DFT results

PBEsol+DMFT run on VSrO3 [R-3m] finished: Sommerfeld coefficient = 7.665 mJ/(mol K²); vs observed: VSrO3 (Pm-3m): Sommerfeld coefficient 8.2 mJ/(mol K²) (from about 0.5 to 20 K, by heat-pulse calorimetry, on a polycrystal)
PBEsol+DMFT run on SnAgPd4(100) [C2/m], 4.2 Å film finished: Sommerfeld coefficient = 9.882 mJ/(mol K²)
DFT-r2SCAN run on Au2PdCa [P4/mmm] finished: E_hull = 43 meV/atom, E_coh = 3.87 eV per atom, DOS at E_F = 0.23 per eV per atom, bare electronic specific heat coefficient γ = 2.16 mJ/(mol K²), crystallographic density D_x = 12.17 g/cc, formation enthalpy with spin-orbit coupling = -0.617 eV per atom
DFT-r2SCAN run on AlGaFe2Mn2Ti2 [P-4m2] finished: E_hull = 27 meV/atom, E_coh = 4.24 eV per atom, DOS at E_F = 0.48 per eV per atom, bare electronic specific heat coefficient γ = 9.12 mJ/(mol K²), crystallographic density D_x = 6.27 g/cc
PBEsol+DMFT run on PdAuSb2 [P-3m1], at 4 GPa finished: Sommerfeld coefficient = 3.788 mJ/(mol K²)
DFT-r2SCAN run on NiY2 [C2/m] finished: E_hull = 6 meV/atom, E_coh = 4.55 eV per atom, DOS at E_F = 0.85 per eV per atom, bare electronic specific heat coefficient γ = 6.03 mJ/(mol K²), crystallographic density D_x = 5.34 g/cc
DFT-r2SCAN run on In3Ag2La [Immm] finished: E_hull = 55 meV/atom, E_coh = 3.15 eV per atom, DOS at E_F = 0.43 per eV per atom, bare electronic specific heat coefficient γ = 6.06 mJ/(mol K²), crystallographic density D_x = 7.92 g/cc
DFT-r2SCAN run on quadruple perovskite Mn7BiO12 [Cm] finished: E_hull = 30 meV/atom, E_coh = 4.91 eV per atom, DOS at E_F = 0.16 per eV per atom, bare electronic specific heat coefficient γ = 7.4 mJ/(mol K²), crystallographic density D_x = 6.30 g/cc, formation enthalpy with spin-orbit coupling = -1.940 eV per atom